Calculated properties

1. Sn2PtLa8 (C2/m): r²SCAN 46 component of the elastic stiffness tensor in Voigt notation 3.5 GPa
2. Ni2FeMo (I4/mmm): r²SCAN N(E_F) 0.69 per eV per atom
3. Y2Si9B36C (Cm): r²SCAN valence-band hole effective mass at an angle of 7° to a 0.69 m_0, effective mass of holes in the b direction 0.92 m_0, m_h at 7° to the (001) plane normal 1.0 m_0
4. W2CuCaO8 (P-1): r²SCAN hole mass m_h at 20 degrees from [1−10] 0.92 m_0, valence-band hole effective mass at an angle of 6° to a 3.5 m_0
5. KAg2MnBr8 (P-1): r2SCAN+U+rVV10 average volume per atom 29.8 A^3/atom
6. RbKOHBr (P2_1/m): r2SCAN+rVV10 EFG V_zz (Rb) 4.92 ×10²¹ V/m², asymmetry parameter η of the Rb EFG tensor 0.23, Rb quadrupolar coupling magnitude 15.9 MHz, highest Rb NQR frequency 8.01 MHz, EFG V_zz (K) 0.71 ×10²¹ V/m², asymmetry parameter η of the K EFG tensor 0.94
7. CdGaAsS (R3m): r²SCAN average volume per atom 23.9 A^3/atom
8. ZnCa3Si2 (Pnma): r²SCAN ρλ along the worst axis 203 ×10⁻¹⁶ Ω m²
9. WHf3Ca3N8 (R-3m): r2SCAN shifted to the HSE06 gap zero-frequency electronic refractive index 2.80, ε_inf 7.85, 589 nm refractive index 3.23, birefringence Δn at long wavelengths 0.305, 589 nm birefringence 0.449, threshold energy for direct absorption of 1 per micrometer 2.04 eV
10. Rh5ScY4 (P4/mmm): r²SCAN Drude plasma frequency 4.32 eV, Fermi velocity v_F (rms) 5.72 ×10⁵ m/s, ρ_0 × λ 16.5 ×10⁻¹⁶ Ω m², ω_p,min 4.17 eV, largest principal value of ω_p 4.61 eV, ρλ product along the best axis 15.3 ×10⁻¹⁶ Ω m²
11. PtV (P4/mmm): TM average volume per atom 13.9 A^3/atom [experiment: volume = 14.08 Å³/atom (diffraction)]
12. Cu4Sc2YGe2Si2 (Immm): r²SCAN incompressibility 119 GPa